* LiMgCl3 (P-31m), (0001) surface, atoms: as cut: HSE06, with the vacuum from r2SCAN+rVV10 surface IP_HSE06 8.43 eV, surface electron affinity χ calculated with HSE06 1.69 eV
* NaMnPO4·H2O (Pmn21): r2SCAN+U+rVV10 ρ$_{calc}$ 3.06 g/cm^3
* Ag2HgI4 (I-4), interstitial H: the study of a defect (r2SCAN+rVV10, against HSE06's band edges) defect formation energy E$_{f}$ (E$_{F}$ at midgap, most favorable chemical potentials) 1.85 eV
* InSn$_{2}$I$_{5}$ (I4/mcm): HSE calculated minimum direct band gap 2.12 eV
* AgBiCl$_{4}$ (C2/m): PBE+D4 (remark: doubtful) harmonic average of the effective mass of holes over crystal directions 1.968 m0
* TiOsS (F-43m): r²SCAN ρ$_{calc}$ 9.37 g/cm^3, energy relative to the most stable decomposition products 762 meV/atom, cohesive energy 5.59 eV atom⁻¹, DOS at E$_{F}$ 0.04 per eV per atom
* Li$_{3}$NbO$_{4}$ (trilithium niobate) (Fmm2): r²SCAN calculated minimum direct band gap 2.31 eV
* Ba$_{2}$LaTaO$_{6}$ (P2$_{1}$/c): r²SCAN cell volume per atom 16 Å³ per atom
* AgO (C2/c): r2SCAN+rVV10 hyperbolic bandwidth 0.48 eV, C*$_{ab}$ 7, CIE 1976 lightness (L*) 67, a* (redness/greenness) 2, CIELAB b* -7, plasma energy (minimum over polarisation directions) 1.90 eV
* rock-salt NaCl (Fm-3m): GGA-PBEsol cell volume per atom 22 Å³ per atom [experimental value: volume = 22.43 Å³/atom (298 K, diffraction)]
* LiBaNbO$_{4}$ (I-4): r²SCAN ρ$_{calc}$ 4.32 g/cm^3, energy relative to the most stable decomposition products 79 meV/atom, cohesive energy 5.98 eV atom⁻¹
* CeNiPb (F-43m): GGA-PBEsol ρ$_{calc}$ 9.99 g/cm^3
* zinc-blende SiGe (F-43m), -0.5% equibiaxial strain in (001): PBE0 calculated E$_{gap}$ 1.7 eV [experimental value: Si0.5Ge0.5 (alloy, amorphous): optical gap = 1.45 eV (film, hydrogenated a-Si,Ge:H, about 50 at.% Ge, glow discharge, Tauc plot)]
* KLi$_{3}$Br$_{4}$ (Pm-3m): PBE+D3 harmonic average of the effective mass of holes over crystal directions 0.982 m0, Voigt–Reuss–Hill shear modulus 13.72 GPa, Hill-averaged Young's modulus 34.46 GPa, highest phonon frequency at q = 0 for the cell used in the calculation 242.9 cm-1, ν$_{VRH}$ 0.256, polycrystalline longitudinal elastic wave velocity v$_{l}$ 3.663 km/s
* benitoite-type BaTiSi$_{3}$O$_{9}$, +1% equibiaxial strain in (10-10), other strain components zero: rigid-ion Morse (force field) E$_{strain}$ 2.320 meV/atom, mean biaxial stress (tension positive) 2.634 GPa
* ilmenite-type cadmium metagermanate: GGA-PBEsol elastic stiffness constant C$_{44}$ 34.61 GPa, ν$_{VRH}$ 0.350, polycrystalline longitudinal elastic wave velocity v$_{l}$ 5.946 km/s, S-wave velocity of the polycrystalline material 2.853 km/s, Debye temperature from elastic constants 424.2 K [experimental value: CdGeO3 (garnet): transverse speed of sound = 2.95 km/s (polycrystal, sample density 6.50 g/cm3); CdGeO3 (phase not stated): longitudinal speed of sound = 4.78 km/s (polycrystal, complex structure, not garnet, bulk density 5.71 g/cm3)]
* Ni2Si (Pnma), (001) surface, 10.5 Å film: GGA-PBEsol WF 4.6 eV [experimental value: Ni2Si (Pnma): work function = 4.9 eV]
* T2-MgAl$_{2}$C$_{2}$, -1% axial strain in the [11-20] direction: PET-OMat-S (machine-learned potential) mean κ$_{lat}$ (T = 300 K) 17.71 W/m·K, basal-plane (⊥ c) lattice thermal conductivity at room temperature 19.59 W/m·K, lattice thermal conductivity in the c direction at room temperature 13.94 W/m·K, κ$_{l}$,avg (300 K, no isotope scattering) 18.22 W/m·K
* ZrAu$_{4}$ (I4/m): GGA-PBE ρ$_{calc}$ 15.86 g/cm^3, energy relative to the most stable decomposition products 10 meV/atom, cohesive energy 4.11 eV atom⁻¹, DOS at E$_{F}$ 0.33 per eV per atom
* YSc$_{2}$In$_{2}$N$_{5}$ (C2/m): SevenNet-l3i5+D3(BJ) (machine-learned potential) (remark: without LO-TO splitting) top zone-centre optical mode 553 cm-1
* LuPd$_{2}$Sb (Fm-3m): GGA-PBEsol lowest zone-center optical phonon frequency (negative if imaginary) 83.81 cm-1
* KN$_{3}$ (potassium azide) (C2/m), gap: HSE06, wavelength: 589, thickness: 500: r2SCAN+rVV10 with independent particles and HSE06's gap, where absorption reaches 1 per μm optical absorption edge taken at α = 1 μm⁻¹ 5.69 eV
* WSe2O7 (P1): r2SCAN+rVV10 calculated E$_{gap}$ 2.3 eV
* Ra$_{3}$BaCo$_{4}$O$_{12}$ (P-6m2): r2SCAN+U ΔE$_{f}$ -1.9 eV atom⁻¹
* K$_{2}$PdBi (Cmcm): r2SCAN+rVV10, from the Fermi surface average plasma frequency 2.04 eV
* Ni$_{3}$CoO$_{4}$ (Pm-3m): r2SCAN+U+rVV10 largest local moment 2.57 μB, J$_{s}$ 0.00 T, magnetic energy difference ΔE = E$_{other}$ − E$_{FM}$ (lowest-energy other order) -101 meV per magnetic atom
* Na$_{4}$NiOF$_{4}$ (Pmmn): r2SCAN+U cell volume per atom 11 Å³ per atom
* Ga$_{2}$AlP$_{3}$ (P3m1): GGA-PBEsol cell volume per atom 20 Å³ per atom
* TlBiSe$_{2}$ (thallium bismuth diselenide) (C2/m): GGA-PBEsol Voigt–Reuss–Hill shear modulus 22.83 GPa, Hill-averaged Young's modulus 58.09 GPa, ν$_{VRH}$ 0.272, polycrystalline longitudinal elastic wave velocity v$_{l}$ 2.975 km/s, S-wave velocity of the polycrystalline material 1.664 km/s, Debye temperature from elastic constants 180.0 K
* CsFe$_{2}$F$_{5}$ (I4/mmm): r2SCAN+U ΔE$_{f}$ -2.5 eV atom⁻¹
* ZnS (Cm), Cd substituting for Zn (site 2 of 5), 1 in 15: SevenNet-0 (machine-learned potential) energy of substitution 0.5 eV
* PrOs4B4 (P42/n): GGA-PBE (remark: 4f moments left out) magnetic moment 0.0 μB/atom